Electron affinity
- helium: no stable anion
- phosphorus: 0.75 eV
- bromine: 3.36 eV